Calculated properties

1. Sc5As4Se [I4/m], (110) surface, 6.0 Å film: PBEsol DOS within ~0.2 eV of EF 0.379 states/eV per atom
2. Sc₆PdSi₂ (scandium palladium silicide) [P6̄2m]: r2SCAN plasma frequency ωp 2.04 eV, root mean square (RMS) electron velocity on the Fermi surface 2.39 ×10⁵ m/s, interconnect figure of merit ρλ 33.3 ×10⁻¹⁶ Ω m², minimum plasma energy ħω_p 1.14 eV, highest plasma frequency ωp in any direction 3.13 eV, product of bulk resistivity and mean free path (ρ0λ) along the optimal axis 15.7 ×10⁻¹⁶ Ω m²
3. Immm Nb3B4(001) on Pmc21 AlInN2(010) [wurtzite (10-10)]: r2SCAN+rVV10 shortest nearest-neighbor distance across the interface 2.12 Å, interfacial dipole energy -0.13 eV
4. SrNi₂GeAs [I4mm]: r2SCAN formation energy -0.64 eV per atom
5. Ni-Pd-Bi compound Ni₂PdBi₄ [C2/m]: r2SCAN elastic constant C44 27.5 GPa, elastic constant C55 28.4 GPa, elastic constant C66 33.9 GPa, elastic constant C15 -8.7 GPa, elastic constant C25 -3.9 GPa, elastic constant C35 0.3 GPa
6. parsonsite (Pb₂UO₂(PO₄)₂): r2SCAN modulus of rigidity (G) 23 GPa, Young's modulus of elasticity 60 GPa
7. Ba₂HfTcO₆ (barium hafnium technetium oxide) [Fm3̄m]: r2SCAN abs(CQ) for Hf 30.3 MHz, highest zero-field quadrupole resonance frequency of the Hf nuclei 6.49 MHz, Tc-site Vzz -0.115 ×10²¹ V/m², Tc quadrupolar asymmetry parameter ηQ 0.00, abs(CQ) for Tc 0.357 MHz, highest zero-field quadrupole resonance frequency of the Tc nuclei 0.060 MHz
8. antifluorite dicalcium germanide, interstitial Li, at the allowed chemical potentials that minimize its formation energy: r2SCAN with HSE06 band edges E_form (EF at midgap) -0.32 eV
9. B2 ruthenium aluminide: r2SCAN+D4 G (polycrystalline average) 119 GPa, polycrystalline Young's modulus E 304 GPa, polycrystalline Poisson's ratio ν 0.277, elastic stiffness c11 355 GPa, elastic stiffness c12 163 GPa, elastic stiffness c13 163 GPa; vs experiment: shear modulus 106 GPa (polycrystal, experimental column of Table 8), Young's modulus 271 GPa (polycrystal, experimental column of Table 8), Poisson's ratio 0.28 (polycrystal, experimental column of Table 8)
10. Cu₂CdGeTe₂S₂ [C2]: HSE06 calculated bandgap 1.04 eV
11. SbAsO₄ [P2₁/m], mobile holes (h⁺): HSE06+SOC Seebeck coefficient S at T = 900 K and doping concentration 1e+18 cm⁻³ 774 μV K⁻¹, Seebeck coefficient S at T = 900 K and doping concentration 1e+19 cm⁻³ 575 μV K⁻¹, Seebeck coefficient S at T = 900 K and doping concentration 1e+20 cm⁻³ 378 μV K⁻¹, Seebeck coefficient S at T = 900 K and doping concentration 1e+21 cm⁻³ 186 μV K⁻¹
12. Cu2MnSiS4 [Pmn21]: r2SCAN bulk modulus B0 81 GPa
13. Ca-Y-Ni compound Ca₂YNi₉ [R3̄m]: r2SCAN modulus of rigidity (G) 57.2 GPa, Young's modulus of elasticity 149 GPa, ν 0.30, ρ_calc 6.84 g/cm3, B 125 GPa, elastic anisotropy (universal index) 0.22
14. BaCN₂ (barium cyanamide) [Pnma]: r2SCAN V/N 19.7 Å³/atom
15. Sr2Sn3O8 [C2/m]: r2SCAN Sr-site Vzz -6.21 ×10²¹ V/m², Sr quadrupolar asymmetry parameter ηQ 0.37, abs(CQ) for Sr 45.8 MHz, highest zero-field quadrupole resonance frequency of the Sr nuclei 7.55 MHz
16. K₃SnTe₃ (potassium tin telluride) [P2₁/c]: r2SCAN+rVV10 Sn-site Vzz -4.93 ×10²¹ V/m², Sn quadrupolar asymmetry parameter ηQ 0.18